Crystal & Symmetry & Case & Theory & Remark & Result & experiment \\
\hline
Sr3HfTi2O9 & No. 123 & +1.2% uniaxial strain along [001] & r2SCAN & - & calculated band gap 2.2 eV & - \\
A-type La2O3 & - & at 6 GPa & r2SCAN & - & mean atomic volume 16 A^3/atom & La2O3 (Ia-3) at ambient pressure: volume = 18.62 Å³/atom (diffraction) \\
Ba2HgCdTe4 & No. 11 & - & r2SCAN+rVV10 & - & mean atomic volume 37 A^3/atom & - \\
MgBNi3 & No. 221 & on the lattice of MgCNi3 & PBEsol & - & near-Fermi-level density of states (DOS, window half-width ≈ 0.2 eV) 0.730 states/eV per atom; largest local spin magnetic moment μ_spin 0.000 μB & - \\
TlY2O2 & No. 139 & - & r2SCAN & - & calculated band gap 0.0 eV & - \\
C15 TaV2 & Fd-3m & +2% biaxial strain in the (001) plane & LDA & - & near-Fermi-level density of states (DOS, window half-width ≈ 0.2 eV) 1.194 states/eV per atom; E_strain 7.164 meV atom⁻¹; average in-plane stress (tensile positive) 4.415 GPa & - \\
Ti3SiRu4 & Im-3m & - & PBEsol & - & theoretical density 8.813 g/cm3; average nearest-neighbor distance 2.602 Å; unit-cell parameter a 6.010 Å; average bond length from Ti to its 8 closest atoms 2.602 Å; average bond length from Si to its 8 closest atoms 2.602 Å & - \\
Ta2NbRu9 & No. 65 & Pt(Ru) (site 2 of 4), 5.56% Pt & TPSS & - & near-Fermi-level density of states (DOS, window half-width ≈ 0.4 eV) 1.043 states/eV per atom & - \\
WCoP & Pnma & - & r2SCAN & - & magnetic moment per atom 0.0 μB per atom & - \\
Ba & No. 225 & - & revPBE & - & near-Fermi-level density of states (DOS, window half-width ≈ 0.2 eV) 1.234 states/eV per atom; Fermi velocity averaged over the Fermi surface 4.421 10⁵ m/s & - \\
GaBAs2 & No. 122 & - & HSE06 & - & calculated minimum direct band gap 1.63 eV & - \\
Li2PdO2 & No. 71 & -2.25% uniaxial strain along [010] & PBEsol & - & G_VRH 47.05 GPa; VRH Young's modulus 123.0 GPa; E_strain 2.194 meV atom⁻¹; longitudinal stress in uniaxial tension (+) or compression (−) -3.026 GPa; Voigt-Reuss-Hill Poisson ratio ν_VRH 0.307 & - \\
ferroelectric LiTaO3 & - & - & PBEsol & - & mean atomic volume 11 A^3/atom & volume = 10.56 Å³/atom (diffraction) \\
Fe3Ir3Ga2 & R-3m & - & r2SCAN & - & theoretical density 13.80 g/cm3; decomposition energy ΔEd (compound minus competing phases) 16 meV atom⁻¹; cohesive energy (E_coh) 5.44 eV/atom; total density of states (TDOS) at EF 0.25 per eV per atom & - \\
Nb2CGa MAX phase & No. 194 & - & BLYP & - & near-Fermi-level density of states (DOS, window half-width ≈ 0.2 eV) 0.480 states/eV per atom & - \\
HfZr3OCl4 & No. 160 & - & r2SCAN+rVV10 & - & theoretical density 5.37 g/cm3; decomposition energy ΔEd (compound minus competing phases) 34 meV atom⁻¹; cohesive energy (E_coh) 5.64 eV/atom; total density of states (TDOS) at EF 0.13 per eV per atom & - \\
Mn2GeS4 & Pnma & - & r2SCAN & - & mean atomic volume 20 A^3/atom & volume = 20.55 Å³/atom (diffraction) \\
Cs2NiAs2 & No. 63 & - & r2SCAN & - & theoretical density 4.76 g/cm3; decomposition energy ΔEd (compound minus competing phases) 202 meV atom⁻¹; cohesive energy (E_coh) 2.69 eV/atom; total density of states (TDOS) at EF 0.43 per eV per atom & - \\
rock-salt LiCl & No. 225 & - & PBE & - & calculated min. direct gap 6.262 eV & band gap = 9.4 eV \\
BaCdGe & No. 194 & - & PBE & - & mean atomic volume 31 A^3/atom & volume = 29.99 Å³/atom (diffraction) \\
CaTi4N5 & No. 166 & - & r2SCAN & - & calculated band gap 0.0 eV & - \\
epsilon-ZrH2 & - & - & PBE & - & near-Fermi-level density of states (DOS, window half-width ≈ 0.2 eV) 0.209 states/eV per atom; G_VRH 33.31 GPa; VRH Young's modulus 92.20 GPa; c11 227.5 GPa; c12 91.99 GPa; c13 104.9 GPa & - \\
Mg2TeSe & No. 8 & - & vdW-DF-C09 & doubtful: it includes the strain energy of another functional's geometry & enthalpy of formation -1.0 eV/atom & - \\
orthorhombic CaCl2 & Pnnm & - & PBEsol & doubtful & coefficient of linear expansion at room temperature averaged over the three principal axes 25.03 ppm/°C & linear thermal expansion coefficient = 22.3 10⁻⁶/K (300 to 463 K) \\
AlB2-type ZrB2 & - & -2.4% biaxial strain in the (11-20) plane, other dimensions held & PBEsol & - & average nearest-neighbor distance 2.007 Å; shortest B nearest-neighbour distance 1.776 Å; first-shell B bond distance (max.) 1.812 Å & - \\
KSe3Br & No. 160 & - & r2SCAN & doubtful & enthalpy of formation -0.5 eV/atom & - \\
Sc2UO6 & No. 162 & - & HSE06 & - & calculated band gap 3.3 eV & - \\
half-Heusler LiZnSb & - & - & HSE06 & - & calculated band gap 1.2 eV & - \\
TiPN3 & No. 7 & - & r2SCAN & - & enthalpy of formation -1.0 eV/atom & - \\
alpha-TeO2 & - & no spin & r2SCAN+U & - & theoretical density 5.86 g/cm3 & TeO2 (paratellurite, P41212): density = 6.017 g/cm³ (calculated from X-ray cell) \\
Mn4SiO6 & No. 82 & double counting: following, kelvin: 600 & PBEsol+DMFT at 600 K, paramagnetic & - & calculated energy gap of the paramagnetic state from dynamical mean-field theory 3.5 eV; largest long-time local moment (z component, paramagnetic DMFT) 4.8 μB; largest instantaneous local magnetic moment along one axis from DMFT 4.86 μB & - \\
FeCoB & No. 46 & Co(Fe)^{×}, under +1.5% of biaxial strain in the (001) plane ({100} on the underlying tetragonal axes), 24-atom cell, from the pure elements & r2SCAN & doubtful: it includes the strain energy of another functional's geometry & E_form 0.1 eV & - \\